Calculated properties

PBE run on BO3Rb3 [Cmcm, no. 63], nonmagnetic calculation finished: calculated smallest direct band-gap energy E_g,dir = 1.46 eV
HSE06 run on Cs2NaInF6 [Fm-3m] finished: calculated smallest direct band-gap energy E_g,dir = 7.97 eV
HSE06 run on I6Na2Pt [Fm-3m, no. 225] finished: calculated smallest direct band-gap energy E_g,dir = 1.00 eV
r2SCAN+U run on Ba5Cr2La2O11 [I4/mmm, no. 139] finished: calculated smallest direct band-gap energy E_g,dir = 0.98 eV
HSE06 run on CsF4IO2 [P-1, no. 2] finished: calculated smallest direct band-gap energy E_g,dir = 5.10 eV
HSE06 run on O2Te [P21/c, no. 14] finished: calculated smallest direct band-gap energy E_g,dir = 3.34 eV; vs observed: O2Te (alpha-O2Te (paratellurite), P41212): smallest direct gap = 3.79 eV (powder, diffuse reflectance spectroscopy)
HSE06 run on GaInLi2O4 [Pc, no. 7] finished: calculated smallest direct band-gap energy E_g,dir = 3.97 eV
HSE06 run on F6Li2Ti [I4/mmm, no. 139] finished: calculated smallest direct band-gap energy E_g,dir = 1.47 eV
HSE06 run on CaFH [F-43m, no. 216] finished: calculated smallest direct band-gap energy E_g,dir = 6.63 eV
HSE06 run on BeF6Pd [P-1, no. 2] finished: calculated smallest direct band-gap energy E_g,dir = 3.64 eV
HSE06 run on Ge2PbS3 [Ama2, no. 40] finished: calculated smallest direct band-gap energy E_g,dir = 1.44 eV
r2SCAN+rVV10 run on AgF6Sc [P-1, no. 2] finished: calculated smallest direct band-gap energy E_g,dir = 0.60 eV
HSE06 run on BiBr6CsPb [P21/m, no. 11] finished: calculated smallest direct band-gap energy E_g,dir = 3.54 eV
HSE06 run on Br5Cs3Hg [I4/mcm, no. 140] finished: calculated smallest direct band-gap energy E_g,dir = 3.55 eV, calculated E_g^SOC = 3.41 eV
HSE06 run on F4K2Zn [I4/mmm, no. 139] finished: calculated smallest direct band-gap energy E_g,dir = 8.23 eV
HSE06 run on S3Y2 [Pnma, no. 62] finished: calculated smallest direct band-gap energy E_g,dir = 1.45 eV; vs observed: S3Y2 (monoclinic, P21/m): band gap = 2.58 eV
r2SCANh run on LiLu2NbO6 [R3] finished: calculated smallest direct band-gap energy E_g,dir = 5.42 eV, calculated density = 7.25 g/cm^3
r2SCAN run on FeO2Tl [R32, no. 155] finished: calculated smallest direct band-gap energy E_g,dir = 2.51 eV
r2SCAN+U run on Bi3Ni2TaO9 [P212121] finished: calculated smallest direct band-gap energy E_g,dir = 3.22 eV
r2SCAN run on AgCl2Cs [P2/m, no. 10] finished: calculated smallest direct band-gap energy E_g,dir = 3.59 eV
HSE06 run on C2CsInO6 [R-3, no. 148] finished: calculated smallest direct band-gap energy E_g,dir = 5.74 eV, calculated density = 3.99 g/cm^3
PBE run on CsLaTe3Zn [Cmcm, no. 63] finished: calculated smallest direct band-gap energy E_g,dir = 1.59 eV; vs observed: band gap = 2.12 eV (orthorhombic, approximate)
HSE06 run on N2S2 [P21/c, no. 14] finished: calculated smallest direct band-gap energy E_g,dir = 3.89 eV
PBEsol run on rocksalt BaO finished: calculated smallest direct band-gap energy E_g,dir = 1.84 eV; vs observed: smallest direct gap = 3.98 eV (NaCl type, single crystal, 2 K, direct gap at X point)